DFT results

We ran PET-OMat-S+D3(BJ) (machine-learned potential) on wurtzite zinc monosulfide (+1% equibiaxial strain in (0001)) and found that its strain energy is 1.667 meV atom⁻¹ and its mean biaxial stress (tension positive) is 1.388 GPa.
We ran r2SCANh on perovskite mercury titanate (space group No. 167) and found that its ΔH_f is -2.1 eV atom⁻¹.
When VNiB (space group No. 63) is calculated with PBE, the mass density is 6.88 g/cm3, the energy above the convex hull of competing phases is 30 meV atom⁻¹, the cohesive energy is 6.03 eV atom⁻¹ and the N(E_F) is 0.67 per eV per atom.
When calcium carbodiimide (space group No. 166) (+1.5% equibiaxial strain in (0001)) is calculated with PBEsol, the minimum optical phonon frequency ω_min at the Γ point (imaginary modes negative) is 242.8 1/cm.
When NbVO₅ (space group No. 8) is calculated with r2SCAN+D4, the mass density is 4.08 g/cm3 and the energy above the convex hull of competing phases is 62 meV atom⁻¹.
As measured, AgBr (phase not stated) at ambient pressure has a smallest direct gap of 4.44 eV (4.2 K, exciton peak plus binding energy, optical absorption). When rock-salt silver monobromide (8 GPa) is calculated with HSE06, the computed direct band gap is 4.306 eV.
When RaAc₂Te₃S₃ (space group No. 59) is calculated with r2SCAN+rVV10, the cell volume per atom is 30 Å³/atom.
We ran r2SCAN on c-boron monophosphide (+1.5% axial strain in the [111] direction) and found that its strain energy is 3.324 meV atom⁻¹ and its longitudinal stress in uniaxial tension (+) or compression (−) is 6.207 GPa.
We ran HSE06+D3 on zinc phosphorus triselenide (space group No. 148) and found that its ΔH_f is -0.4 eV atom⁻¹.
We ran r2SCAN+U on PdCr₂O₄ (space group No. 141) and found that its largest local moment is 2.40 μB, its saturation magnetisation μ_0M_s is 0.60 T and its magnitude of the spin polarization at the Fermi level is 100 %.
We ran PBE on PdNb2S5 (space group C2/m) and found that its net magnetic moment μ is 0.0 Bohr magnetons per atom.
We ran r2SCAN+U on Mn₃Mo₃O₈ (space group No. 12) and found that its ΔH_f is -2.0 eV atom⁻¹.
When the (001) surface of indium oxide chloride (space group No. 59) is calculated with DD-RSH-CAM, with the vacuum from r2SCAN+rVV10, the E_vac − E_VBM (DD-RSH-CAM) is 9.88 eV and the surface electron affinity χ calculated with DD-RSH-CAM is 4.20 eV.
When L12 YIn₃ is calculated with r2SCAN, the ΔH_f is -0.5 eV atom⁻¹.
When Cs3Li2F5 (space group I213) is calculated with HSE06, the computed minimum direct energy gap is 7.80 eV.
When U₃BC₃ (space group No. 129) is calculated with r2SCAN, the mass density is 12.97 g/cm3, the cohesive energy is 6.84 eV atom⁻¹ and the N(E_F) is 0.82 per eV per atom.
Measurements on TaSbO4 (Pnna) find a volume of 13.37 Å³/atom (diffraction). We ran r2SCAN on TaSbO₄ (space group No. 33) and found that its cell volume per atom is 14 Å³/atom.
When Ba₂NiPdH₆ (space group No. 225) is calculated with r2SCAN, the mass density is 6.14 g/cm3, the energy above the convex hull of competing phases is 37 meV atom⁻¹, the cohesive energy is 3.16 eV atom⁻¹ and the N(E_F) is 0.20 per eV per atom.
We ran PBE on Ni₆P (space group No. 63) and found that its ΔH_f is -0.2 eV atom⁻¹.
We ran r2SCAN+rVV10 on thallium monofluoride (space group No. 129) and found that its E_exf per unit area is 20.5 meV/Å^2.
We ran LDA on a 2D sheet of 2H-plumbous iodide (space group No. 164) (4-layer stack) and found that its cleaving energy is 0.2 J/m^2.
When Al₃P₂As (space group No. 119) is calculated with PBEsol, the computed direct band gap is 1.744 eV.
When platinum cobalt oxide (space group No. 166) is calculated with r2SCAN+rVV10, the solar absorptance of a flat surface is 47 %, the Q_LSP (−ε′/ε″) at 633 nm is 0.00 and the optical reflectivity at a wavelength of 633 nm is 44 %.
When CaMg₄ZnP₄ (space group No. 156) is calculated with HSE06, the computed band gap is 1.6 eV.